Simulation summary

| Formula | Symmetry | System | Functional | Remark | Result | expt. |
|---|---|---|---|---|---|---|
| Au$_{2}$PdSc$_{3}$ | #123 | - | r²SCAN | - | reflectivity for light of wavelength 450 nm 23 %; reflectivity for light of wavelength 550 nm 32 %; reflectivity for light of wavelength 633 nm 54 %; reflectivity for light of wavelength 650 nm 57 % | - |
| La3Ga5O12 | C2 | (100) surface | r²SCAN | - | specific surface energy 1.36 J m⁻² | - |
| Ba$_{3}$CuO$_{9}$Sb$_{2}$ | #12 | - | HSE | - | magnitude of the largest Cu magnetic moment within atomic spheres 0.79 μ_B | - |
| orthoferrite YFO | - | - | HSE06+D3 | in its own antiferromagnetic order | magnetization M 0.00 μB per atom | - |
| cubic Ag(110) on tetragonal CdSiAs$_{2}$(101) | - | - | r2SCAN+rVV10 | - | minimum distance across the interface d$_{min}$ 2.56 Å; interfacial dipole -0.438 eV | - |
| Ca$_{2}$MoO$_{6}$Zn | #146 | at 300 K | r²SCAN | - | wavenumber below which vibrational modes carry 50% of the heat current 69 1/cm; wavenumber below which vibrational modes carry 90% of the heat current 185 1/cm | - |
| Co$_{2}$Y$_{2}$Zn | #71 | - | r²SCAN | - | CIELAB lightness L* 77; CIE a* 2; CIELAB b* (+ yellow, − blue) -1; CIELAB chroma 3 | - |
| MnFe2Co | I4/mmm | - | r²SCAN | - | local magnetic moment on Mn -3.55 μ_B; local magnetic moment on Fe 2.65 μ_B; local magnetic moment on Co 1.41 μ_B | - |
| orthorhombic CaNb$_{2}$O$_{4}$(100)/cubic GaAs(110) heterointerface | - | - | r2SCAN+rVV10 with HSE06 band edges | - | ΔE$_{v}$ (CaNb$_{2}$O$_{4}$ relative to GaAs) 0.630 eV; ΔE$_{c}$ (CaNb$_{2}$O$_{4}$ relative to GaAs) 1.42 eV | - |
| LuO$_{12}$Y$_{7}$ | #24 | - | r²SCAN | - | 1D u$_{rms}$(Lu) at 298 K 0.061 Å; 1D u$_{rms}$(Y) at 298 K 0.063 Å; 1D u$_{rms}$(O) at 298 K 0.074 Å | - |
| PtS$_{4}$Zr | #12 | - | r2SCAN+D3(BJ) | - | average volume per atom 20.6 A^3/atom | - |
| KNO3 | R3m | - | GGA-PBEsol | - | average volume per atom 15.3 A^3/atom | volume 15.92 Å³/atom (diffraction) |
| Cd2Zn3Te5 | R3m | - | Stillinger-Weber (force field) | - | wavenumber of the lowest-lying optical phonon at the Brillouin zone centre (negative if imaginary) 29.85 1/cm | - |
| AlV$_{5}$W$_{4}$ | #123 | - | r²SCAN | - | free-carrier plasma frequency 3.72 eV; √⟨v_F²⟩ 3.54 ×10⁵ m/s; λ × ρ$_{0}$ 14.4 ×10⁻¹⁶ Ω m²; smallest principal plasma frequency 1.52 eV; ħω_p (max) 4.42 eV; ρλ product along the best axis 10.4 ×10⁻¹⁶ Ω m² | - |
| NiO$_{6}$RhTe | #102 | - | r2SCAN+U | - | Te 5p orbital occupancy per atom 1.3; centroid of the occupied Te 5p PDOS (E$_{VBM}$ = 0) -6.70 eV; O 2p orbital occupancy per atom 5.0; centroid of the occupied O 2p PDOS (E$_{VBM}$ = 0) -3.99 eV | - |
| Si$_{3}$Ti$_{3}$V$_{2}$ | #193 | (10-10) surface plane | r²SCAN | - | specific surface energy 2.52 J m⁻² | - |
| BaO$_{9}$TeW$_{2}$ | #4 | at 300 K | r²SCAN | - | median MFP of heat-carrying phonons 9.1 nm; median speed of heat-carrying phonons 1.7 km/s; median relaxation time of heat-carrying phonons 5.3 ps | - |
| Ni$_{5}$PtZn$_{2}$ | #65 | - | r²SCAN | - | C$_{44}$ 114 GPa; C$_{55}$ 113 GPa; C$_{66}$ 113 GPa | - |
| Ca$_{4}$MgSe$_{5}$ | #166 | (10-110) surface plane, Ca$_{4}$MgSe$_{5}$-terminated, with Ca$_{4}$MgSe$_{5}$ beneath | r2SCAN+rVV10 | - | scalar surface stress ½ Tr f (positive if tensile) 1.0 N/m | - |
| La3NbO7 | Cmcm | holes | r2SCAN + spin-orbit coupling | - | S at carrier concentration 1e+18 cm⁻³ and T = 300 K 624 μV K⁻¹; S at carrier concentration 1e+19 cm⁻³ and T = 300 K 426 μV K⁻¹; S at carrier concentration 1e+20 cm⁻³ and T = 300 K 232 μV K⁻¹; S at carrier concentration 1e+21 cm⁻³ and T = 300 K 77 μV K⁻¹ | - |
| Ag$_{2}$AsInS$_{4}$ | #82 | - | HSE | - | theoretical band-gap energy 1.78 eV | - |
| Cs2PtVS4 | Fddd | - | r2SCAN+rVV10 | - | S 3p orbital occupancy per atom 4.7; centroid of the occupied S 3p PDOS (E$_{VBM}$ = 0) -3.24 eV | - |
| C4H9FNO3P | P212121 | - | r2SCAN+rVV10 | - | average volume per atom 8.3 A^3/atom | volume 8.62 Å³/atom (298 K, diffraction) |
| B$_{2}$MgO$_{6}$Pb | #148 | - | r2SCAN shifted to the HSE06 gap | - | E$_{onset}$ (direct absorption, α = 1/μm) 3.85 eV; theoretical absorption onset energy minus bandgap 0.27 eV; E$_{onset}$ (direct absorption, α = 10/μm) 4.37 eV; α$_{dir}$(589 nm) 0.00 per μm; ideal solar cell efficiency for a 0.5 μm thick absorber with direct absorption only 0.1 % | - |